Computed values

Formula & Space group & System & Method & Remark & Highest zone-center phonon [cm-1] & measured \\
\hline
Zr6CO5 & P4/mmm & - & SevenNet-l3i5 (machine-learned potential) & without LO-TO splitting & 575 & - \\
hexagonal CeSH & P6_3/mmc & - & PBEsol & without LO-TO splitting & 1141 & - \\
orthorhombic Hf6TeSe3 & Amm2 & - & r²SCAN+D3(BJ) & without LO-TO splitting & 211 & - \\
monoclinic MoPt2TeSe5 & Cm & - & r2SCAN & doubtful: it relaxed to a cell whose proportions differ from the given one's by over 8%; without LO-TO splitting & 313 & - \\
kermesite (Sb2OS2) & P-1 & - & r²SCAN+rVV10 & without LO-TO splitting & 629 & - \\
InAl2P3 & Cc & - & r2SCAN & without LO-TO splitting & 443 & - \\
tetragonal AuCaBa2 & P4/mmm & - & PET-MAD-S 1.6 (machine-learned potential) & without LO-TO splitting & 112 & - \\
Ni2MnAl & Fm-3m & - & r2SCAN & without LO-TO splitting & 322 & - \\
orthorhombic AlRu3NbTi & Amm2 & - & r2SCAN & without LO-TO splitting & 330 & - \\
triclinic C28H12F4N4O2S2 & P-1 & at 4 GPa & r²SCAN+D3(BJ) & without LO-TO splitting & 3239 & - \\
orthorhombic ThCa2S4 & Cmmm & -4.5% uniaxial strain along [001], other dimensions held & r²SCAN+D3(BJ)-ATM & without LO-TO splitting & 296 & - \\
3C-SiC & F-43m & +1% biaxial strain in the (111) plane & EDIP (force field) & without LO-TO splitting & 1091 & unstrained SiC (3C (zinc blende), F-43m): highest zone-centre phonon = 797.5 cm⁻¹ (292 K, FTIR reflectance) \\
rock-salt PbTe & Fm-3m & - & HSE06+D3 & without LO-TO splitting & 46 & highest zone-centre phonon = 25.81 cm⁻¹ (rocksalt, single crystal, 100 K, inelastic neutron scattering) \\
monoclinic Cd2Cs2SPo2 & C2/m & +2% uniaxial strain along [001] & r2SCAN & without LO-TO splitting & 312 & - \\
ZrHf2SSe5 & P3m1 & - & rVV10 & without LO-TO splitting & 287 & - \\
CaPbTi2O6 & Pmm2 & - & PBEsol & without LO-TO splitting & 749 & - \\